Simulation summary

| crystal | space group | system | functional | remark | result | expt. |
|---|---|---|---|---|---|---|
| tetragonal AuPtSr2 | P4/mmm | - | DFT (r2SCAN) | - | DOS at E_F with SOC 0.43 per eV per atom | - |
| orthorhombic HgGdRbS3 | Cmcm | - | r2SCAN+rVV10 | - | largest local spin moment inside an integration sphere 6.96 μB; total energy of the lowest non-AM ordering minus that of the lowest AM ordering -1.3 meV per magnetic atom | - |
| trigonal Zn3CdO4 | P3m1 | mobile electrons | r2SCAN + spin-orbit coupling | The undoped crystal's own electrons and holes change the coefficient by 10 μV/K or more up to 10¹⁸ per cm³ at 900 K, and the second set's often at heavier doping and lower temperature too. Those values hang on the gap, and on giving electrons and holes the same relaxation time. r2SCAN usually makes a gap too narrow. HSE06 gives these bands a gap of 1.70 eV | peak relaxation-time-normalized power factor at 300 K 1.5 ×10¹⁰ W/(m K² s); peak relaxation-time-normalized power factor at 600 K 4.1 ×10¹⁰ W/(m K² s); peak relaxation-time-normalized power factor at 900 K 7.5 ×10¹⁰ W/(m K² s) | - |
| monoclinic NpPdHg2O6 | C2/m | - | r2SCAN+U | - | minimum neptunium–oxygen bond distance d_min 1.92 Å; minimum palladium–oxygen bond distance d_min 1.99 Å; minimum mercury–oxygen bond distance d_min 2.14 Å | - |
| zinc-blende SiGe | F-43m | As on Si's site next to a vacancy of Si, an ordered alloy | hybrid DFT (HSE06) | As_Si–v_Si(+1) can rearrange into a lower defect | binding energy (E_F at the VBM, isolated defects minus complex) 0.00 eV | - |
| AuF2 | Cmce | - | r2SCAN+rVV10 | - | specific heat at constant volume at 298 K 0.286 J/(g K) | - |
| reedmergnerite (NaSi3BO8) | - | - | DFT (r2SCAN) | - | energy above the hull (EAH) 0.0 meV/atom; cohesive energy per atom 6.25 eV atom⁻¹; theoretical density 2.78 g/cm^3 | density 2.77 g/cm³ (reedmergnerite, from X-ray cell) |
| D024 Pd3Hf | - | - | hybrid DFT (HSE06) | - | formation energy per atom -1.00 eV atom⁻¹ | formation enthalpy -354 kJ/mol (powder, direct synthesis calorimetry) |